First-principles data

[DFT (PBEsol)] orthorhombic GeSi2O6 (space group C222) (remark: doubtful): m_h* (harmonic average over directions) = 3.402 mₑ
[GLLB-SC] Ge2STe (space group R3m) (remark: doubtful): m_h* (harmonic average over directions) = 0.231 mₑ
[r2SCAN+D4] rhombohedral BiSbSe2Te (space group R3m): m_h* (harmonic average over directions) = 0.123 mₑ
[DFT (PBEsol)] 3C-SiC (space group F-43m), +1.2% uniaxial strain along [110]: m_h* (harmonic average over directions) = 0.490 mₑ, elastic strain energy = 1.841 meV atom⁻¹, uniaxial stress (tension positive) = 5.282 GPa [observed: unstrained SiC (3C, F-43m): hole mass 0.45 m_e]
[DFT (PBE)] cubic ZnLu2S4 (space group Fd-3m): m_h* (harmonic average over directions) = 0.440 mₑ
[MS2] orthorhombic CuGaSSe (space group Pmm2) (remark: doubtful: the gap is so narrow that the bands may be inverted): m_h* (harmonic average over directions) = 0.158 mₑ
[DFT (PBEsol)] monoclinic GaAl2P2N (space group Cm): m_h* (harmonic average over directions) = 0.470 mₑ, G_Hill = 59.72 GPa, VRH Young's modulus = 151.6 GPa, VRH Poisson's ratio = 0.269, empirical Vickers hardness estimate = 9.017 GPa
[PW91] tetragonal ordered Mg0.5Zn0.5O (space group P4/mmm), +2.4% biaxial strain in the (001) plane: m_h* (harmonic average over directions) = 0.771 mₑ, elastic strain energy = 7.812 meV atom⁻¹, average in-plane stress (σ_xx + σ_yy)/2 (tensile > 0) = 5.204 GPa
[DFT-LDA] trigonal YScGaN3 (space group P3m1), -2.25% biaxial strain in the (0001) plane: m_h* (harmonic average over directions) = 0.544 mₑ
[GLLB-SC] InAl2N3 (space group I-4m2), -4.5% biaxial strain in the (001) plane, other dimensions held (remark: doubtful): m_h* (harmonic average over directions) = 0.653 mₑ
[DFT (PBEsol)] BeTe (space group F-43m), +1% uniaxial strain along [111], other dimensions held: m_h* (harmonic average over directions) = 0.279 mₑ, elastic strain energy = 0.732 meV atom⁻¹, uniaxial stress (tension positive) = 1.266 GPa
[MS2] InCl (space group Cmcm): m_h* (harmonic average over directions) = 0.297 mₑ
[DFT (PBEsol)] cubic ordered Sn0.375Si0.625 (space group P-43m): m_h* (harmonic average over directions) = 0.159 mₑ, G_Hill = 41.96 GPa, VRH Young's modulus = 104.5 GPa, highest Gamma-point phonon wavenumber of the calculated cell = 423.9 cm^-1, alloy formation energy referenced to the Fd-3m phases of tin and silicon = 134.7 meV atom⁻¹, VRH Poisson's ratio = 0.245
[DFT (PBEsol)] NaBiSe2 (space group R-3m) (remark: doubtful): m_h* (harmonic average over directions) = 0.674 mₑ
[GLLB-SC] AlSb: m_h* (harmonic average over directions) = 0.220 mₑ [observed: hole mass 0.4 m_e (zincblende, 300 K)]
[DFT (PBEsol)] monoclinic ordered Cd0.25Mg0.75Se (space group Cm): m_h* (harmonic average over directions) = 0.433 mₑ
[PW91] wurtzite GaP (space group P63mc), +1.5% uniaxial strain along [1-100]: m_h* (harmonic average over directions) = 0.263 mₑ [observed: unstrained GaP (F-43m): hole mass 0.67 m_e (300 K)]
[PBE+D3(BJ)] CuI (space group P3m1), sheet, 2 layers: m_h* (harmonic average over directions) = 0.521 mₑ
[r2SCAN+D3(BJ)] cubic LiAg3Br4 (space group Pm-3m): m_h* (harmonic average over directions) = 0.619 mₑ, excess enthalpy over a mechanical mixture of Fm-3m AgBr and Fm-3m LiBr = 17.19 meV atom⁻¹
[PW91] wurtzite ZnO (space group P63mc), +1.5% biaxial strain in the (0001) plane: m_h* (harmonic average over directions) = 0.446 mₑ [observed: unstrained ZnO (wurtzite, P63mc): hole mass 0.59 m_e (single value)]
[DFT (PBE)] tetragonal ordered Sc0.5In0.5N (space group P-4m2): m_h* (harmonic average over directions) = 1.119 mₑ
[revPBE+D3(BJ)] GeSiO4 (space group P21), -0.8% biaxial strain in the (001) plane: m_h* (harmonic average over directions) = 2.721 mₑ
[RPBE] trigonal YScAlN3 (space group P3m1): m_h* (harmonic average over directions) = 0.434 mₑ
[DFT (r2SCAN)] α-GeTe, +1.6% biaxial strain in the (0001) plane: m_h* (harmonic average over directions) = 0.204 mₑ, elastic strain energy = 3.889 meV atom⁻¹, average in-plane stress (σ_xx + σ_yy)/2 (tensile > 0) = 1.449 GPa [observed: GeTe (R3m): hole mass 0.3 m_e (2e+20 carriers per cm³, density-of-states)]
[DFT-LDA] zinc-blende SiGe (space group F-43m): m_h* (harmonic average over directions) = 0.164 mₑ
[GLLB-SC] trigonal CaAlSiH (space group P3m1): m_h* (harmonic average over directions) = 0.380 mₑ
[DFT (PBE)] HfZrSi2O8 (space group I-4m2), -1% biaxial strain in the (110) plane: m_h* (harmonic average over directions) = 2.286 mₑ, elastic strain energy = 2.391 meV atom⁻¹, average in-plane stress (σ_xx + σ_yy)/2 (tensile > 0) = -3.281 GPa
[DFT (PBEsol)] zinc-blende BP: m_h* (harmonic average over directions) = 0.279 mₑ, G_Hill = 163.3 GPa, VRH Young's modulus = 370.7 GPa, elastic tensor component C11 = 346.3 GPa, elastic tensor component C12 = 80.86 GPa [observed: shear modulus 157 GPa (polycrystal, derived from nanoindentation modulus and X-ray bulk modulus), Young's modulus 362 GPa (polycrystal, nanoindentation), C11 315 GPa (zincblende), C12 100 GPa (293 K)]
[GLLB-SC] pyrite FeS2 (space group Pa-3), at 10 GPa (remark: doubtful): m_h* (harmonic average over directions) = 1.930 mₑ
[DFT (PBE)] AlAs, -0.5% biaxial strain in the (001) plane: m_h* (harmonic average over directions) = 0.229 mₑ, elastic strain energy = 0.415 meV atom⁻¹, average in-plane stress (σ_xx + σ_yy)/2 (tensile > 0) = -0.542 GPa
[DFT (PBEsol)] monoclinic Mg3Al2N4 (space group C2/c), +2.4% uniaxial strain along [100] (remark: doubtful): m_h* (harmonic average over directions) = 0.770 mₑ
[DFT-LDA] orthorhombic Ta3N5 (space group Imm2): m_h* (harmonic average over directions) = 0.484 mₑ